First-principles data

[DFT-HSE06] NiPt(CN)6 [Fm-3m]: calculated min. direct gap = 6.13 eV, calculated SOC-corrected band gap = 6.07 eV
[r2SCAN+rVV10] K2LiScBr6 [Fm-3m]: calculated min. direct gap = 3.36 eV
[DFT-HSE06] NaZn(OH)3 [P42bc]: calculated min. direct gap = 5.27 eV, calculated SOC-corrected band gap = 5.21 eV
[DFT-HSE06] C10H14MgN4O8 [P-1]: calculated min. direct gap = 4.79 eV, calculated SOC-corrected band gap = 4.77 eV
[DFT-HSE06] RbLaZnS3 [Cmcm]: calculated min. direct gap = 3.66 eV, calculated SOC-corrected band gap = 3.64 eV
[HSEsol] Th3N4 [R-3m]: calculated min. direct gap = 2.74 eV
[DFT-HSE06] Sr2SbCl [R-3m]: calculated min. direct gap = 1.62 eV, calculated SOC-corrected band gap = 1.43 eV, theoretical density = 3.91 g/cm^3, formation energy ΔEcp relative to the most competing phases = 95 meV atom⁻¹
[DFT-HSE06] pyrite-type CoPS: calculated min. direct gap = 2.46 eV
[DFT-HSE06] PtICl3 [C2/m]: calculated min. direct gap = 1.37 eV, calculated SOC-corrected band gap = 1.36 eV, calculated min. direct gap (incl. SOC) = 1.42 eV
[r2SCAN+rVV10] La2AuGaTe5 [Cmc21]: calculated min. direct gap = 0.23 eV, calculated SOC-corrected band gap = 0.07 eV
[DFT-HSE06] RbCaICl2 [P4/mmm]: calculated min. direct gap = 5.69 eV, calculated SOC-corrected band gap = 5.35 eV, calculated min. direct gap (incl. SOC) = 5.43 eV
[DFT-HSE06] Na2Mg(SO3)2·2H2O [P-1]: calculated min. direct gap = 6.68 eV
[r2SCAN, corrected for spin-orbit coupling] Cu2ZnSnS4 [I-4]: calculated min. direct gap = 0.47 eV
[DFT-HSE06] Fr2ReI6 [Fm-3m]: calculated min. direct gap = 2.11 eV
[DFT-HSE06] KNbSe2 [P63/mmc]: calculated min. direct gap = 1.43 eV, calculated SOC-corrected band gap = 1.22 eV
[TASK] α-Cs3Sb2Cl9 [P321], r2SCAN+rVV10 optimized structure: calculated min. direct gap = 3.19 eV [experimental value: Cs3Sb2Cl9 (orthorhombic beta phase, Pnma): optical gap = 2.98 eV (UV-vis diffuse reflectance)]